First-principles data

PBEsol+DMFT at 600 K with a fixed double counting gives orthorhombic Co3Fe2Si (Cmmm) a magnetic ions' share of the states at the poorer edge of the gap by DMFT, taken as 0 if there is no gap or a wide band sets it of 0.00 %.
AM05 gives cubic barium aluminum tantalate (Fm-3m) a calculated smallest direct gap of 3.627 eV.
r²SCAN gives ScRhIrZn (F-43m) a nearest neighbours (Rh–Zn) of 2.69 Å, a nearest neighbours (Sc–Ir) of 2.69 Å and a nearest neighbours (Sc–Rh) of 2.69 Å.
r²SCAN predicts that tetragonal Al2BP3 (I-4m2) (+6.75% shear, axes [110] and [001]) has a mean distance to the nearest neighbour of 2.183 Å, a shortest distance from B to its first shell of neighbours of 2.069 Å and a longest distance from B to its first shell of neighbours of 2.139 Å.
r2SCAN+rVV10 predicts that orthorhombic La4SbTeSe2 (Imma) has a band centre from the Fermi level (filled shells, Sb 5p) of -2.43 eV, an electrons per atom (filled shells, Te 5s) of 1.6, a band centre from the Fermi level (filled shells, Te 5s) of -12.11 eV, an electrons per atom (filled shells, Te 5p) of 4.4, a band centre from the Fermi level (filled shells, Te 5p) of -3.82 eV and an electrons per atom (filled shells, Se 4p) of 4.5.
MACE-MPA-0+D3(BJ) (machine-learned potential) gives tetragonal Cd2SiTe4 (I-42m) (remark: without LO-TO splitting) a highest zone-center phonon frequency of 352 cm-1.
r²SCAN predicts that ThCr2Si2-type Ir2LaSi2 has a mean interband ε2 from 800 to 2500 nm of 20.
HSE gives TlLuTe2 (P63/mmc) a formation energy of -1.17 eV/atom.
mBEEF gives tetragonal Ag3Lu2Y (P4/mmm) a density of states within about 0.2 eV of the Fermi level of 0.533 states/eV per atom.
r2SCAN+rVV10 with HSE06 band edges gives a Li-on-Zn substitution in defect chalcopyrite zinc aluminum telluride (under the most favorable growth conditions for the defect) a formation energy with Fermi level in mid gap of -0.10 eV.
r²SCAN predicts that tetragonal In7ZnBa2 (P-4m2) has a permittivity at 633 nm (ε1) of -0.95 and a permittivity at 633 nm (ε2) of 25.
r²SCAN gives tetragonal Al4Rh2Co (P4/mmm) a colour CIELAB (L*) of 77, a colour CIELAB (a*) of 2, a colour CIELAB (b*) of 2 and a colour CIELAB (C*) of 3.
HSE predicts that orthorhombic tellurium trioxide (Pnna) has an electronic permittivity of 3.63, a refractive index of 1.90, a birefringence of 0.156, a reflectance below the gap of 0.097 and an electronic polarisability of 5.77 Å³ per formula unit.
r2SCAN+U+rVV10 predicts that TiICl2 (Amm2) has a net magnetic moment of 0.00 μB/atom.
r2SCAN+rVV10 predicts that Tl2MgBrCl3 (Immm) has an energy above hull of 73 meV/atom, a cohesive energy of 3.23 eV/atom, a density of 5.12 g/cm³ and a formation energy with spin-orbit coupling of -1.467 eV/atom.
r2SCAN+U gives MgNi(TeO3)2 (C2/c) a field gradient Vzz (Mg) of -0.62 ×10²¹ V/m², a field gradient's asymmetry (Mg) of 0.57, a quadrupole coupling size (Mg) of 2.96 MHz, a highest NQR line (Mg) of 0.841 MHz, a field gradient Vzz (Ni) of -0.70 ×10²¹ V/m² and a field gradient's asymmetry (Ni) of 0.06.
M06-HF predicts that ordered chalcopyrite zinc tin phosphide (at a pressure of 1 GPa) has a calculated smallest direct gap of 5.811 eV. When ZnSnP2 (chalcopyrite, I-42d) at ambient pressure is measured, the band gap is 1.45 eV.
r²SCAN gives Zr2NbPt9 (P4/mmm) a magnetisation of 0.021 T and a spin polarisation at Fermi level of 15 %.
r²SCAN gives V3Ru3Ir2 (Pmmm) a volume of 13.6 Å³/atom.
r²SCAN gives CaCu2Si2 (I4/mmm) a rms displacement along one axis at 298 K (Ca) of 0.081 Å, a rms displacement along one axis at 298 K (Cu) of 0.089 Å and a rms displacement along one axis at 298 K (Si) of 0.078 Å.
r2SCAN+rVV10 predicts that Si2S3 (R-3m) has a lowest optical phonon at the zone centre (negative if imaginary) of 112.7 cm⁻¹.
r2SCAN with spin–orbit coupling gives positive charge carriers (holes) in orthorhombic AgYSrSe2S (Cmcm) a highest power factor over relaxation time (with a coefficient of at least 100 microvolt per K, 600 K) of 19 ×10¹⁰ W/(m K² s).
r²SCAN predicts that orthorhombic GaCoDy (Pnma) has an elastic constant (C11) of 137 GPa, an elastic constant (C12) of 41.3 GPa, an elastic constant (C13) of 52.8 GPa, an elastic constant (C22) of 178 GPa, an elastic constant (C23) of 62.2 GPa and an elastic constant (C33) of 115 GPa.
r²SCAN gives Zr2TiIr3 (Imma) a states at the Fermi level of 0.43 per eV per atom.
r2SCAN with spin–orbit coupling gives electrons in BaSrTi2O6 (P4/mmm) a Seebeck coefficient at 300 K (doping 1e+18 per cm³) of -611 μV/K, a Seebeck coefficient at 300 K (doping 1e+19 per cm³) of -414 μV/K, a Seebeck coefficient at 300 K (doping 1e+20 per cm³) of -226 μV/K and a Seebeck coefficient at 300 K (doping 1e+21 per cm³) of -83 μV/K.
r²SCAN gives rhombohedral WCu2O4 (R-3) a net magnetic moment of 0.00 μB/atom.
PET-OMat-S (machine-learned potential) gives orthorhombic Rh2MnLa2 (Immm) an elastic Debye temperature of 181.1 K.
GGA-PBEsol predicts that TiSiC2 (P-4m2) has a shear modulus (Hill average) of 57.05 GPa, a Young's modulus (Hill average) of 155.6 GPa, an elastic constant C11 of 358.5 GPa and an elastic constant C12 of 68.22 GPa.
r²SCAN predicts that trigonal ZnCuPt (P3m1) has an interband ε2 (0.5 eV) of 4.6, an interband ε2 (0.75 eV) of 6.6, an interband ε2 (1 eV) of 23, an interband ε2 (1.25 eV) of 21, an interband ε2 (1.5 eV) of 21 and an interband ε2 (2 eV) of 17.
HSE gives monoclinic TiCsSe2 (C2/c) a sizes of the largest moments within atomic spheres (Ti) of 0.81 μB.
r2SCAN+rVV10 with HSE06 band edges predicts that a vacant Ga site in rhombohedral Ga4HgAs4Se (R3m) (3a site at x = 0, y = 0, z = 0.19, growth conditions giving the lowest defect formation energy) has a formation energy with Fermi level at valence band top (charge +1) of 2.49 eV, a formation energy with Fermi level at valence band top (charge 0) of 3.17 eV, a formation energy with Fermi level at valence band top (charge -2) of 3.56 eV and a formation energy with Fermi level at valence band top (charge -3) of 4.11 eV.
r2SCAN+rVV10 predicts that triclinic (C6H10N2)(ClO4)2 (P-1) has a volume of 9.5 Å³/atom. In experiments on it, the volume is 9.88 Å³/atom (273 K, diffraction).